Computed values

PbO (P21/m) by r²SCAN+rVV10 => V/N 19.4 Å^3/atom; vs observed: PbO (P4/nmm): volume 19.64 Å³/atom (diffraction)